Crystal & Space group & System & Method & Remark & Maximum zone-center phonon frequency (no LO-TO splitting) [1/cm] & experiment \\
\hline
Fe$_2$P$_2$O$_7$ & P$\bar{1}$, triclinic & - & r2SCAN+U & has imaginary modes; without LO-TO splitting & 1115 & - \\
Al$_3$P$_2$As & P$\bar{4}$m2, tetragonal & - & PBEsol & without LO-TO splitting & 461 & - \\
RbKS & F$\bar{4}$3m, cubic & - & PBEsol & without LO-TO splitting & 154 & - \\
FeAl$_6$Ge$_2$ & P$\bar{6}$2m, hexagonal & - & PET-OMat-S (machine-learned potential) & without LO-TO splitting & 322 & - \\
L10 TiGa & - & - & r²SCAN & without LO-TO splitting & 271 & - \\
InGa$_3$Sb$_2$As$_2$ & R3m, rhombohedral & - & r²SCAN & without LO-TO splitting & 256 & - \\
AlNbO$_4$ & P2/c, monoclinic & - & r²SCAN & without LO-TO splitting & 847 & - \\
Ni$_2$CuAl$_4$ & R$\bar{3}$m, rhombohedral & - & PBEsol & without LO-TO splitting & 332 & - \\
Ti$_6$Si$_2$B & P$\bar{6}$2m, hexagonal & - & r²SCAN & without LO-TO splitting & 602 & - \\
ZrCo$_5$ & P6/mmm, hexagonal & - & EAM (force field) & without LO-TO splitting & 415 & - \\
Ba$_8$As$_5$F & I$\bar{4}$, tetragonal & - & r2SCAN+rVV10 & has imaginary modes; without LO-TO splitting & 150 & - \\
NaBVO4 & I-4 & - & MACE-MPA-0 (machine-learned potential) & without LO-TO splitting & 850 & - \\
Ca$_3$Zn$_2$Ga & P4/mmm, tetragonal & under biaxial strain of -0.5% in the (100) plane & r²SCAN & without LO-TO splitting & 181 & - \\
BaLa$_2$Ag & P4mm, tetragonal & - & HSE06 & without LO-TO splitting & 107 & - \\
H4GeNI3 & R3 & - & rev-vdW-DF2 & doubtful: it relaxed to a cell whose proportions differ from the given one's by over 8%; without LO-TO splitting & 3221 & - \\
Ba$_3$MgIrO$_6$ & R$\bar{3}$c, rhombohedral & - & r²SCAN & without LO-TO splitting & 624 & - \\
SrRu$_2$O$_6$ & P$\bar{3}$1m, trigonal & +1.5% [1$\bar{1}$00]/[0001] shear strain & PBEsol & without LO-TO splitting & 653 & unstrained SrRu2O6 (layered hexagonal, Ru honeycomb, P-31m): highest zone-centre phonon = 632.5 cm⁻¹ (powder, 300 K, polarized Raman) \\
HfZrGa2 & I41md & - & MACE-MPA-0 (machine-learned potential) & without LO-TO splitting & 209 & - \\
LuCr2Si2 & I4/mmm & - & HSE06 & without LO-TO splitting & 461 & - \\
LiSrP & P4/nmm, tetragonal & - & SOGGA & without LO-TO splitting & 420 & - \\
Zr$_4$PdAg & Cmmm, orthorhombic & - & SevenNet-l3i5 (machine-learned potential) & without LO-TO splitting & 186 & - \\
MgTaIrZn & F$\bar{4}$3m, cubic & - & PET-OMAD-S (machine-learned potential) & without LO-TO splitting & 309 & - \\
Mg$_2$ZnN$_2$ & C2/m, monoclinic & - & PET-OMat-S (machine-learned potential) & without LO-TO splitting & 648 & - \\
Sr$_2$CdO$_3$ & Immm, orthorhombic & - & PBEsol & without LO-TO splitting & 397 & - \\
CaC$_4$S$_4$ & I4$_1$/amd, tetragonal & - & r²SCAN & without LO-TO splitting & 2186 & - \\
CaPdZnGe & R3m, rhombohedral & - & PBEsol & without LO-TO splitting & 224 & - \\
Ir$_2$PtNi & I$\bar{4}$m2, tetragonal & - & r²SCAN & without LO-TO splitting & 222 & - \\
Sn$_3$S$_2$Se$_4$ & Cm, monoclinic & +1.5% equibiaxial strain in (001), other strain components zero & rVV10 & without LO-TO splitting & 269 & - \\
Mg$_2$AgAu$_3$Cu$_{10}$ & Cm, monoclinic & - & PET-MAD-S 1.6 (machine-learned potential) & without LO-TO splitting & 400 & - \\
CrO$_2$F$_2$ & P2$_1$/c, monoclinic & - & r2SCAN+rVV10 & without LO-TO splitting & 1091 & - \\
CoPtRuO$_6$ & P$\bar{3}$1c, trigonal & - & r2SCAN+U & without LO-TO splitting & 620 & - \\
Bi$_2$Cu$_2$O$_2$TeS & P4mm, tetragonal & - & r²SCAN & without LO-TO splitting & 407 & - \\